Compound & Space group & Theory & Isotropically averaged linear thermal expansion coefficient (TEC) at 300 K [ppm/K] & Grüneisen parameter at 300 K & Isobaric heat capacity at 300 K [J/(mol K)] & Entropy at 298.15 K [J/(mol K)] & measured \\
\hline
zinc telluride (ZnTe) & No. 216 & DFT (LDA) & 7.618 & 0.867 & 48.22 & 80.04 & linear thermal expansion coefficient 8.2 10⁻⁶/K (300 K), Grüneisen parameter 0.07 (zincblende, low-temperature limit, from thermal expansion), heat capacity 11.876 cal/(mol K) (298 K), standard entropy 77.8 J/(mol K) (zincblende, 298 K) \\
ScCo2Si2 & I4/mmm & DFT-PBEsol & 7.855 & 1.501 & 108.70 & 109.60 & - \\
CuY & No. 221 & DFT-PBE & 13.84 & 1.531 & 50.54 & 86.82 & - \\
rock-salt strontium sulfide (SrS) & - & DFT-PBE & 14.49 & 1.494 & 48.38 & 69.68 & linear thermal expansion coefficient 14 10⁻⁶/K (rock salt, 298 K), heat capacity 48.7 J/(mol K) (298.15 K, evaluated compilation), standard entropy 68.2 J/(mol K) (298.15 K, evaluated compilation) \\